[LDA] half-Heusler ScNiSb in F-43m, +2.4% uniaxial strain along [001], other dimensions held: theoretical min. direct gap = 1.286 eV
[rev-vdW-DF2] CPH₆F, atomically thin sheet (remark: doubtful): theoretical min. direct gap = 5.560 eV
[HSE06@PBE] rock salt ZnO in Fm3̄m, #225: theoretical min. direct gap = 3.807 eV; vs experimental value: ZnO (wurtzite, P63mc): band gap = 3.37 eV (bulk)
[PBEsol] GeC in R3̄m, #166, -1.2% uniaxial deformation along [0001]: theoretical min. direct gap = 1.610 eV
[LDA] CuInTe2 in I-42d (remark: doubtful: the gap is so narrow that the bands may be crossed or inverted): theoretical min. direct gap = 0.041 eV; vs experimental value: band gap = 1.06 eV
[rev-vdW-DF2] SrMg₂Sb₂ in P3̄m1, #164, same cell size and shape as CaMg₂Sb₂: theoretical min. direct gap = 1.269 eV
[PW91] ilmenite-type MgSnO₃: theoretical min. direct gap = 2.795 eV
[HSE06@PBE] Al₃PAs₂ in I4̄m2, #119: theoretical min. direct gap = 2.550 eV
[PBE] Sr₂PbTiO₆ in I4/m, #87: theoretical min. direct gap = 1.604 eV
[HSE06@PBE] OsAl2 in I4/mmm, +0.5% biaxial strain in the (110) plane: theoretical min. direct gap = 1.996 eV
[HSE06] ZnSiN2 in P3m1: theoretical min. direct gap = 2.042 eV
[SCAN] TiSiC₂ in P4̄m2, #115: theoretical min. direct gap = 0.873 eV
[GW (G₀W₀@PBE)] rock salt CaTe in Fm3̄m, #225, at a pressure of 8 GPa: theoretical min. direct gap = 3.515 eV
[HSE06] WMoS₄ in P6̄m2, #187: theoretical min. direct gap = 1.956 eV; vs experimental value: Mo0.5W0.5S2 (alloy, P63/mmc): smallest direct gap = 1.86 eV (300 K, A exciton transition energy, exciton binding not added)
[r2SCAN] SiSn in P6₃mc, #186, +1.5% (0001) biaxial strain: theoretical min. direct gap = 0.202 eV
[LDA] brookite TiO₂ (010) surface in Pbca, #61, thickness t = 13.9 Å: theoretical min. direct gap = 2.073 eV; vs experimental value: bulk TiO2 (brookite, Pbca): band gap = 3.2 eV